First-principles data

MS-B86bl gives HZO [No. 119] (at 2.5 GPa) a computed band-gap energy of 4.40 eV.

r2SCAN+rVV10 predicts that TcAgRbCl6 [No. 163] has a mean atomic volume of 29.7 Å³/atom.

r²SCAN predicts that MgTi2Pd9 [P4/mmm] has an average Bader charge of Mg of 1.60 e, an average Bader charge of Ti of 1.59 e and an average Bader charge of Pd of -0.53 e.

r²SCAN gives GaAu8Ge2 [No. 10] a mean atomic volume of 18.4 Å³/atom.

r²SCAN predicts that a dilute Mg solute in AlZr3N [No. 63] (remark: it replaces Al) has a solution enthalpy at the solid solubility limit of 0.38 eV and a volume change of the host lattice of 4.5 Å³ per solute atom.

r²SCAN predicts that BaMg2AuGa [I4mm] has an electric field gradient (EFG) Vzz at barium nuclei of 8.50 ×10²¹ V/m², a ηQ(Ba) of 0.00, an absolute value of the nuclear quadrupole coupling constant of barium of 48.5 MHz, a highest NQR transition frequency for Ba of 24.3 MHz, an electric field gradient (EFG) Vzz at magnesium nuclei of 0.93 ×10²¹ V/m² and a ηQ(Mg) of 0.44.

r2SCAN+rVV10 predicts that CdMg3Po4 [No. 215] has an n-type DOS effective mass of 0.092 m₀, a Nc at 300 K of 7e+17 cm⁻³, an energy separation to the next conduction band of 1.44 eV, an effective hole mass of 0.76 m₀, a hole density-of-states effective mass of 2.6 m₀ and a Nv at 300 K of 1.1e+20 cm⁻³.

r2SCAN with HSE06 band edges gives N on the Ge site in magnesium germanium nitride [No. 122] a (0/1+) defect level above the top of the valence band of 2.20 eV, a donor ionization energy (0/1+) of 1.76 eV, an acceptor ionization energy (1-/0) of 3.05 eV and a (1-/0) defect level below the bottom of the conduction band of 0.91 eV.

evGW0@r2SCAN gives SrTe [P63/mmc] (-1.2% uniaxial strain along [11-20]) a computed direct gap Eg,dir of 3.518 eV. Experimentally, unstrained SrTe (Fm-3m) has a smallest direct gap of 3.6 eV (optical spectroscopy).

r2SCAN+rVV10 gives BiLa4Sb2Te [No. 10] a bulk elastic modulus of 58 GPa.

r²SCAN gives Ta2RuAu [I4/mmm] an average imaginary part of the interband relative permittivity (800–2500 nm) of 27.

r²SCAN gives H-type lanthanum disilicate [No. 2] an elastic stiffness C44 of 45.2 GPa, an elastic stiffness C55 of 39.0 GPa, an elastic stiffness C66 of 28.1 GPa, an elastic stiffness C14 of 17.8 GPa, an elastic stiffness C15 of 6.9 GPa and an elastic stiffness C16 of -0.4 GPa.

r²SCAN predicts that AuHf2Si2 [No. 127] has a mean atomic volume of 16.8 Å³/atom.

r²SCAN predicts that V3Zn3Al [P63/m] has a formation enthalpy of -0.11 eV per atom.

r²SCAN predicts that CoScBC [No. 129] has an average Bader charge of Sc of 1.79 e, an average Bader charge of Co of 0.02 e, an average Bader charge of B of 0.43 e and an average Bader charge of C of -2.25 e.

r²SCAN gives lithium pyroarsenate [No. 2] (at 600 K) a frequency at 50% cumulative lattice thermal conductivity for 100 nm grains of 62 1/cm and a frequency at 90% cumulative lattice thermal conductivity for 100 nm grains of 263 1/cm.

DFT-LDA predicts that lithium aluminum selenide [No. 122] has a formation enthalpy of -1.12 eV per atom.

r²SCAN gives Y5In [Amm2] a total magnetic moment per atom of 0.00 μ_B/atom.

GGA-PBEsol gives Ni5Zn [No. 65] a crystal density of 9.279 g/cc, a mean distance to the closest neighbouring atom of 2.446 angstrom, a cell parameter a of 3.502 angstrom, a cell length b of 10.49 angstrom, a c of 3.496 angstrom and a ⟨dNN⟩ (Zn site, 12-fold coordination) of 2.487 angstrom.

r2SCAN with spin–orbit coupling gives Fe5MnTa6 [No. 71] a magnetocrystalline anisotropy constant of 0.63 MJ/m³, a magnetic anisotropy energy (MAE) of 0.13 meV per magnetic atom, a magnetic anisotropy field HK of 4.7 T, a magnetic hardness parameter κ of 2.66, a theoretical limit of the magnetic energy product (BH)_max of 22 kJ/m³ and a spin magnetization μ₀M of 0.33 T.

r2SCAN+U predicts that Cr2CdNdO8 [No. 119] (remark: 4f levels left out) has an energy above hull (E_hull) of 30 meV/atom, a crystal density of 4.86 g/cc and a net magnetisation without the 4f contribution of 0.00 μB per formula unit.

r²SCAN gives W3Al2 [P4/mbm] (on the lattice of Ta3Al2) an average DOS within approximately ±0.2 eV of the Fermi level of 0.705 states/eV per atom.

r2SCAN+rVV10 predicts that SnSbSe3 [No. 160] has a L* of 76, an a* (CIELAB colour) of -1, a yellowness (b*) of 0.00 and a chroma in the CIE L*a*b* colour space of 1.

r2SCAN+rVV10 predicts that In2Zr3Te6 [C2/m] has an average Bader charge of In of 0.62 e, an average Bader charge of Zr of 1.64 e and an average Bader charge of Te of -1.03 e.

r²SCAN gives Hf4GeN2 [No. 63] an absolute value of the nuclear quadrupole coupling constant of nitrogen of 0.850 MHz and a highest NQR transition frequency for N of 0.808 MHz.

r²SCAN predicts that neutral Li on the Ti site (site 3 of 3) in Ti3LiO6 [No. 146] (40-atom cell, from the pure elements) has a formation enthalpy of 0.83 eV.

OFR2 gives zinc blende copper iodide a bulk elastic modulus of 48 GPa. Experimentally, it has a bulk modulus of 36.6 GPa (powder, high-pressure neutron diffraction).

r2SCAN+rVV10 gives C14H20N2O4 [No. 15] a [101]-direction electron mass of 3.9 m₀, an effective electron mass in the b direction of 8.8 m₀ and an electron mass 5° off the [10−1] direction of 20 m₀.

r²SCAN predicts that Ag2LiF6 [No. 150] has a mean atomic volume of 12.6 Å³/atom.

PET-OMAD-S (machine-learned potential) predicts that ε-Cu3Sn [Pmmn] (remark: without LO-TO splitting) has a maximum zone-center phonon frequency (no LO-TO splitting) of 214 1/cm.

r²SCAN predicts that AlRuCoGe [No. 216] has a shear modulus G of 75.2 GPa, an elastic modulus of 201 GPa, a Poisson's ratio σ of 0.34, a crystal density of 8.62 g/cc, a bulk modulus (K) of 204 GPa and a Ranganathan–Ostoja-Starzewski anisotropy index of 0.14.

r2SCAN+U predicts that MgCoMn3O8 [C2/m] has a formation enthalpy of -1.87 eV per atom.